## Si2C (P42/ncm), temperature: 900, bands: hse06, carriers: holes, doping: 19
AMSET without the carriers' screening of phonons (r²SCAN's bands fitted to HSE06's, with spin-orbit coupling) results
AMSET-predicted Seebeck coefficient α at nh = 10¹⁹ cm⁻³ and T = 900 K: 377 uV/K

## CrSn2O5 (P-1)
r²SCAN+U results
d ln μ/d ln V of the magnetic moment μ: 0.27
bulk modulus: 152 GPa

## UScPt6 (P4/mmm)
r2SCAN results
N_6d(EF) of U in states/(eV·U atom): 0.096
N_5f(EF) of U in states/(eV·U atom): 1.24
N_3d(EF) of Sc in states/(eV·Sc atom): 0.071
N_5d(EF) of Pt in states/(eV·Pt atom): 0.29

## wurtzite GaSb, small hole polaron
r²SCAN+rVV10 results
remark: no self-trapped carrier was found
trapping energy E_trap: 0.00 eV

## Cs2WBr2Cl4 (I4/mmm)
r²SCAN+U+rVV10 results
magnitude of the Cl quadrupole coupling constant: 22.7 MHz
highest pure quadrupole resonance frequency of chlorine: 11.8 MHz

## Rb2AgRuBr6 (C2/m)
r²SCAN+rVV10 results
energy above the ground-state hull: 23 meV/atom
energy of cohesion: 3.09 eV atom⁻¹
crystal density: 4.70 g/cm3

## FeAl (Pm-3m)
r²SCAN+rVV10 results
DOS within ~0.4 eV of EF: 1.030 states/eV per atom
spin polarization ratio near the Fermi energy: -78.85 %
maximum local spin moment: 0.863 Bohr magnetons
experiment: ordered moment 0 μB (for Fe)

## ZrNb(PO4)3 (R3c)
r2SCAN results
no: 1.782
refractive index nc (E ∥ c): 1.746

## ZrTiGe2O8 (I-4), +1.2% biaxial strain parallel to (001)
DD-r²SCANH results
theoretical lowest direct bandgap: 4.774 eV

## La2IrZnIn (P2_1/m)
r2SCAN results
Vzz at the Zn nucleus: -4.41 ×10²¹ V/m²
EFG asymmetry (Zn): 0.89
magnitude of the Zn quadrupole coupling constant: 13.0 MHz
highest pure quadrupole resonance frequency of zinc: 3.50 MHz
Vzz at the In nucleus: 5.74 ×10²¹ V/m²
EFG asymmetry (In): 0.05

## CaMgAu2 (R-3m)
r2SCAN results
atomic volume: 22 Å3/atom

## α-V3S (110) covered by α-Ga (001)
r²SCAN+rVV10 results
separation work: 2.28 J/m²
d_min (film–substrate): 2.50 Å
ΔΦ (film relative to the substrate): 0.747 eV